Zr$_2$W$_3$N$_5$ in No. 187 by PET-MAD-S 1.6 (machine-learned potential) (remark: without LO-TO splitting) -> highest phonon wavenumber at q = 0 (without LO–TO splitting) 614 1/cm
IrF$_3$ (iridium trifluoride) in No. 167 by HSE06+BSE -> first bright exciton energy E$_X$ 2.935 eV
KNdTe$_2$ in No. 166, 300 K by r2SCAN+rVV10 -> single-grain lattice thermal conductivity κ$_l$ (a axis, 100 nm grain) 2.8 W/m-K, intragrain lattice thermal conductivity along b for a grain size of 100 nm 2.8 W/m-K, κ$_L$ along c in a single 100 nm grain 1.4 W/m-K
CdAlSbSe in No. 160 by r2SCAN+D3(BJ) -> atomic volume 28 Å^3/atom
monoclinic SiP2O7 in P21/c by r²SCAN -> lattice vibrational free energy at 50 K 109 meV per atom, lattice vibrational free energy at 100 K 109 meV per atom, lattice vibrational free energy at 200 K 104 meV per atom, lattice vibrational free energy at 298 K 95 meV per atom, lattice vibrational free energy at 600 K 39 meV per atom, lattice vibrational free energy at 1000 K -85 meV per atom
In$_2$Ga$_2$S$_3$Se, Ge at the Ga position (GeGa) (next to 1 In and 3 S) in a sheet, Ge doping level: 25% by LDA (remark: doubtful) -> WF 4.9 eV
TlPH$_2$Se$_2$ in No. 12 by r2SCAN+rVV10 -> b-axis electron effective mass 0.36 m_e, electron effective mass at 17° from the normal to the bc plane 0.39 m_e, electron effective mass along a direction 17° from [001] 0.59 m_e
Cu$_2$Al$_2$SeS$_3$ in No. 5 by Boltzmann equation in r2SCAN -> coherence fraction κ$_C$/(κ$_P$ + κ$_C$) at 300 K from r2SCAN BTE calculations 1.91 %, κ$_L$,max/κ$_L$,min at 300 K (r2SCAN, BTE) 1.10, worst-direction phonon thermal conductivity k$_{ph}$ at 300 K (Boltzmann transport, r2SCAN) 5.76 W/m-K, mean relative spectral width of the phonon modes at 300 K from Boltzmann transport theory at the r²SCAN level 2.47 %, r²SCAN-calculated mean κ$_{ph}$ at 300 K 6.08 W/m-K
V3B2 in P4/mbm, dilute O solute on B's site by r²SCAN (remark: with a chemical potential of -1.99 eV for the replaced atom) -> impurity solution energy relative to its pure element -2.21 eV
Cr2Ag2SbS6 in C2/m, (010) surface, 16.1 Å film by r²SCAN -> calculated electronic band gap 0.5 eV
A-type samarium oxide by r²SCAN -> atomic volume 15 Å^3/atom [measured: Sm2O3 (C2/m): volume = 14.97 Å³/atom (diffraction)]
ZrSnTe(101) slab in No. 129, terminated by Te over Sn by r²SCAN -> surface energy σ 0.8 J/m^2
CaCo$_2$GeSi(101) slab in No. 107, terminated by half a layer of Ca over Co and Ge by r²SCAN -> WF 2.9 eV
TlRe3Se4Cl2 in P-1 by r2SCAN+rVV10 -> maximum phonon frequency 313 1/cm, arithmetic mean of the phonon frequencies 172 1/cm, Debye temperature from the first moment of the phonon density of states 330 K, width of the widest forbidden frequency range between phonon bands 26 1/cm, zero-point energy (ZPE) 32.0 meV per atom, specific heat c$_v$ at 298 K 0.203 J/g·K
MgCdCr$_4$Se$_8$ in No. 216 by r²SCAN -> mean atomic spin moment of chromium including its induced spin density 3 μ_B
double perovskite lanthanum cobalt manganite in No. 14 by r2SCAN+U shifted to the HSE06 gap -> calculated onset–gap separation (E$_{onset}$ − E$_{gap}$) 0.60 eV, energy at which direct absorption first reaches 10 per micrometre 3.08 eV, direct absorption coefficient at 589 nm 0.00 per μm, ideal solar cell efficiency for a 0.5 μm thick absorber with direct absorption only 3.2 %
CsIF8 in P4/nmm by r²SCAN -> electron effective mass m* 1.40 m_e
Gd$_6$TeO$_{12}$ in No. 148 by r²SCAN -> absolute local spin moment on Gd including SOC 6.80 μ_B
LaAu$_2$As$_2$ in No. 63 by r²SCAN -> principal component of the electric field gradient at the lanthanum site 0.52 ×10²¹ V/m², size of the La NMR quadrupolar coupling C$_Q$ 2.61 MHz, maximum lanthanum nuclear quadrupole resonance (NQR) frequency 0.558 MHz
Na₂CuSnSe₄ in I4̄ by r2SCAN+rVV10 -> local magnetic moment on Cu 0.37 μ_B, local magnetic moment on Se 0.08 μ_B
Pt$_2$AlCrO$_8$ in No. 71 by r²SCAN (remark: metallic, and in good metals electrons carry most of the heat) -> Pugh's ratio B/G 2.29, longitudinal elastic wave velocity (v$_l$) 6.93 km s⁻¹, shear sound velocity 3.64 km s⁻¹, average acoustic velocity 4.08 km s⁻¹, Debye temperature θ$_D$ 563 K, minimum phonon thermal conductivity 1.7 W/m-K
Cu$_2$O (cuprous oxide) in No. 224, copper divacancy (VCu–VCu) by HSE06 (remark: the host may rearrange around v_Cu–v_Cu(-1); the host may rearrange around v_Cu(0)) -> binding energy E$_b$ (positive if bound) for v$_{Cu}^{-1}$ + v$_{Cu}^{0}$ ⇌ (v$_{Cu}$–v$_{Cu}$)$^{-1}$ 0.30 eV
NiCuTe in No. 216, biaxial ε$_∥$ = -3%, (001) plane by PET-OMat-S (machine-learned potential) -> lowest zone-center optical phonon frequency (negative if imaginary) 109.3 1/cm
LiVMoF6 in P-31c by HSE06 -> calculated electronic band gap 3.2 eV
RuIrF$_6$(0001) slab in No. 148, terminated by half a layer of Ir over 3 F by r²SCAN -> displacement of surface iridium atoms away from the middle of the slab -0.80 angstrom
Sr4Ta2O9 in P63/m, holes by HSE06 + spin-orbit coupling (remark: The holes are so heavy that they may hop rather than move in bands, which the calculation assumes) -> thermopower S with 1e+18 carriers/cm³ at 600 K 800 μV/K, thermopower S with 1e+19 carriers/cm³ at 600 K 602 μV/K, thermopower S with 1e+20 carriers/cm³ at 600 K 403 μV/K, thermopower S with 1e+21 carriers/cm³ at 600 K 204 μV/K
In$_2$TeSe in No. 46 by HSE06 -> calculated electronic band gap 0.3 eV
C$_{12}$H$_{21}$BrO$_3$ in No. 2 by r2SCAN+rVV10 shifted to the HSE06 gap -> energy at which direct absorption first reaches 1 per micrometre 6.11 eV, calculated onset–gap separation (E$_{onset}$ − E$_{gap}$) 0.19 eV, energy at which direct absorption first reaches 10 per micrometre 7.31 eV, direct absorption coefficient at 589 nm 0.00 per μm, ideal solar cell efficiency for a 0.5 μm thick absorber with direct absorption only 0.0 %
amorphous silicon lanthanum aluminum oxynitride (La/(Si+La+Al) = 0.2, Al/(Si+La+Al) = 0.17, N/(N+O) = 0.4) by a learned potential -> dens. 3.694 g/cc, number density n 76.500 atoms/nm³, mean coordination number (CN) of cations 4.685
La$_2$S$_2$Se in No. 71 by r²SCAN -> lowest zone-center optical phonon frequency (negative if imaginary) 55.85 1/cm, isotropic average of the lattice thermal conductivity tensor at 300 K 5.448 W/m-K, κ$_l$,avg (300 K, no isotope scattering) 5.494 W/m-K
aluminum phosphide/In$_{0.0625}$Al$_{0.9375}$As$_{0.375}$P$_{0.625}$ heterojunction (substrate: AlP(001)) by HSE06 + spin-orbit coupling -> conduction band offset (In$_{0.0625}$Al$_{0.9375}$As$_{0.375}$P$_{0.625}$ relative to AlP) 0.0559 eV, valence band offset (AlP relative to In$_{0.0625}$Al$_{0.9375}$As$_{0.375}$P$_{0.625}$) -0.420 eV, calculated band gap of AlP 2.25 eV, calculated band gap of In$_{0.0625}$Al$_{0.9375}$As$_{0.375}$P$_{0.625}$ 1.89 eV
CsKWF$_6$ in No. 163 by r2SCAN+U shifted to the HSE06 gap -> calculated onset–gap separation (E$_{onset}$ − E$_{gap}$) 4.05 eV, energy at which direct absorption first reaches 10 per micrometre 6.47 eV, direct absorption coefficient at 589 nm 0.00 per μm, ideal solar cell efficiency for a 0.5 μm thick absorber with direct absorption only 0.2 %